| crystal | space group | system | theory | remark | result | observed |
|---|---|---|---|---|---|---|
| Ba2Ag3In5 intermetallic | P-4m2, no. 115 | - | r2SCAN | - | ε″ (interband, 3 eV) 10; ε″ (interband, 5 eV) 4.0 | - |
| Tc2O3Cl4 | C2/m, no. 12 | - | r2SCAN+rVV10 | - | ħω_p 2.72 eV; root-mean-square Fermi velocity 7.22 ×10⁵ m/s; interconnect figure of merit ρλ 47.7 ×10⁻¹⁶ Ω m²; min. plasma freq. 0.04 eV; ωp,max 4.72 eV; resistivity–mean free path product along the best axis 15.9 ×10⁻¹⁶ Ω m² | - |
| zirconium disulfide (ZrS2) | Fd-3m, no. 227 | - | rSCAN | - | volume per atom 23.8 Å3/atom | - |
| Ag5AuGa2 | Immm | - | r2SCAN | - | D(EF) 0.29 per eV per atom | - |
| Sc4Bi2O | I4/mmm | (101) surface, ending in Sc over ScO | r2SCAN | - | vacuum work function 3.29 eV | - |
| Na2Ga2GeSe6 | Fdd2 | - | r2SCAN and r2SCAN+rVV10 | - | ion-clamped dielectric constant 5.21; ionic dielectric constant 3.85; refractive index (RI) 2.28; Δn 0.129; reflectance R (hν < Eg) 0.153; electronic part of the polarisability (αel) 40.9 Å³ per formula unit | - |
| Sb2Po2Te | R-3m, no. 166 | - | r2SCAN+rVV10 | - | volume per atom 34.0 Å3/atom | - |
| VMo5Al2 intermetallic | P-4m2, no. 115 | - | r2SCAN | - | ε″ (interband, 0.5 eV) 67; ε″ (interband, 0.75 eV) 83; ε″ (interband, 1 eV) 63; ε″ (interband, 1.25 eV) 51; ε″ (interband, 1.5 eV) 37; ε″ (interband, 2 eV) 32 | - |
| Mg3TiPt4 intermetallic | Pmma, no. 51 | - | r2SCAN | - | ε″ (interband, 0.5 eV) 44; ε″ (interband, 0.75 eV) 56; ε″ (interband, 1 eV) 51; ε″ (interband, 1.25 eV) 34; ε″ (interband, 1.5 eV) 26; ε″ (interband, 2 eV) 25 | - |
| Y4GeSb2Te | P2/m, no. 10 | - | HSE06 | - | calculated band-gap energy (incl. SOC) 0.00 eV | - |
| zirconium nickel gallium antimonide (Zr2Ni2GaSb) | I-42d, no. 122 | - | r2SCAN | - | highest polar LO phonon frequency 267 cm-1 | - |
| lithium chromium tin fluoride (Li2CrSnF6) | P1, no. 1 | - | r2SCAN+U | - | Cr spin moment magnitude (with SOC) 3.05 μB | - |
| clinopyroxene LiCrGe2O6 | P21/c, no. 14 | - | BEEF-vdW | - | formation energy -1.82 eV atom⁻¹ | - |
| CrB-type calcium monosilicide | Cmcm, no. 63 | - | r2SCAN | - | percent change in lattice parameter a per 1% change in volume 0.35; relative change in lattice constant b (%) for a volume expansion of 1% 0.37; percent c-axis strain at 1% volumetric strain 0.28 | - |
| sodium ytterbium molybdenum oxide (NaYbMo2O8) | I-4, no. 82 | - | HSE06 | - | calculated band gap Eg 4.19 eV | - |
| Cs2HfBr5I | I4mm | +2% biaxial strain in the (110) plane | r2SCAN | - | hole conductivity effective mass (directional harmonic mean) 1.002 m₀; strain energy per atom 1.304 meV atom⁻¹; average of the two in-plane principal stresses (tension taken as positive) 0.290 GPa | - |
| H3SI | R3m, no. 160 | - | r2SCAN+rVV10 | - | volume per atom 17.6 Å3/atom | - |
| cesium cadmium indium chloride (CsCdIn2Cl5) | I4/mcm, no. 140 | - | r2SCAN+rVV10 | - | main component Vzz of the EFG tensor at Cs -0.68 ×10²¹ V/m²; electric field gradient asymmetry η at the cesium nucleus 0.00; magnitude of CQ(Cs) 0.056 MHz; max. NQR freq. (Cs) 0.012 MHz; main component Vzz of the EFG tensor at Cd -3.50 ×10²¹ V/m²; electric field gradient asymmetry η at the cadmium nucleus 0.00 | - |
| As3SeI7 | Cm, no. 8 | - | r2SCAN+rVV10 | - | formation energy -0.17 eV atom⁻¹ | - |
| barium copper gold germanide (BaCuAuGe2) | I-4m2, no. 119 | - | r2SCAN | - | mean imaginary dielectric constant ε₂ due to interband transitions at wavelengths of 800 to 2500 nm 13 | - |
| barium gold oxide (BaAuO2) | C2/m, no. 12 | - | MACE-MPA-0 (machine-learned potential) | - | volume per atom 18.7 Å3/atom | - |
| mercury bismuth antimonide (Hg3Bi4Sb2) | P-1, no. 2 | - | r2SCAN+rVV10 | - | crystal density 10.11 g/cc; E_compound − E_competing phases 56 meV atom⁻¹; crystal binding energy relative to isolated atoms 1.95 eV atom⁻¹; DOS at the Fermi level 0.29 per eV per atom | - |
| Y6Mg23Ga intermetallic | Fm-3m, no. 225 | - | r2SCAN | - | (1/ρ)(dρ/dT) at 300 K 0.36 % per K; volume resistivity at 77 K 8.3 micro-ohm cm; current-weighted MFP at 300 K 7.1 nm; Drude scattering time τ at 300 K 16 fs; electronic heat conductivity λe at 300 K by the Wiedemann–Franz–Lorenz law 15 W m-1 K-1; plasma energy ħω_p 2.5 eV | - |
| AgAlF5 | C2/c | - | r2SCAN | the magnetic order is undecided | largest atomic magnetic moment 0.62 μB; μ_0M_s 0.13 T; min(E_non-FM) − EFM -7 meV per magnetic atom | - |
| barium strontium tantalum oxide (Ba3SrTa2O9) | P-3m1, no. 164 | biaxially strained by +1% in the (0001) plane | PBEsol | - | minimum optical phonon frequency ω_min at the Γ point (imaginary modes negative) -110.7 cm-1; relative permittivity εr (electronic contribution, averaged over directions) 4.471; orientationally averaged refractive index in the long-wavelength limit 2.114; signed birefringence (nε − nω) -0.072 | - |
| FeB | Cmcm | +2.4% biaxial strain in the (001) plane | r2SCAN+rVV10 | - | electronic DOS in a window of about ±0.2 eV centered on the Fermi energy 0.480 states/eV per atom; average Fermi velocity 3.671 10⁵ m/s; electron spin polarization in an energy window around EF -48.59 %; maximum local spin moment 2.119 μB; strain energy per atom 14.58 meV atom⁻¹; average of the two in-plane principal stresses (tension taken as positive) 11.53 GPa | unstrained FeB (Pnma): ordered moment = 1.1 μB (for Fe, 4 K, magnetisation) |
| Ta6RhSb | Pm-3 | - | r2SCAN | - | 5d-projected electron count per Ta site in the occupied bands 4.1; mean energy of the filled tantalum 5d states measured from the Fermi level -2.39 eV; 4d-projected electron count per Rh site in the occupied bands 8.1; mean energy of the filled rhodium 4d states measured from the Fermi level -3.27 eV; 5s-projected electron count per Sb site in the occupied bands 1.4; mean energy of the filled antimony 5s states measured from the Fermi level -11.32 eV | - |
| cadmium vanadium oxide (CdVO3) | Pnma, no. 62 | - | r2SCAN+U | - | ω_max 947 cm-1; highest LO phonon frequency at Γ 946 cm-1; phonon band center 353 cm-1; Debye temperature from the mean phonon frequency 677 K; width of the widest forbidden frequency range between phonon bands 145 cm-1; zero-point energy 65.7 meV atom⁻¹ | - |
| scandium iridium silicide (ScIrSi3) | I4mm, no. 107 | - | vdW-DF3-opt1 | - | formation energy -0.62 eV atom⁻¹ | - |
| strontium bismuth nickel oxide (Sr2BiNiO6) | I4/m, no. 87 | at T = 300 K | r2SCAN+U | - | 100 × F_cubic/F_harmonic at classical thermal displacements 18; percentage contribution of four-phonon processes to the scattering of heat-carrying phonons 12; coherence contribution to lattice thermal conductivity in percent 18 | - |
| platinum palladium silicide (Pt2Pd3Si4) | P3m1, no. 156 | at a pressure of 10 GPa | HSE06 | - | volume per atom 14.9 Å3/atom | - |
| Au4CuGa2 | Pbam | neutral Au vacancy (13-fold site), 28-atom cell | vdW-DF-cx | - | electronic DOS in a window of about ±0.4 eV centered on the Fermi energy 0.310 states/eV per atom | - |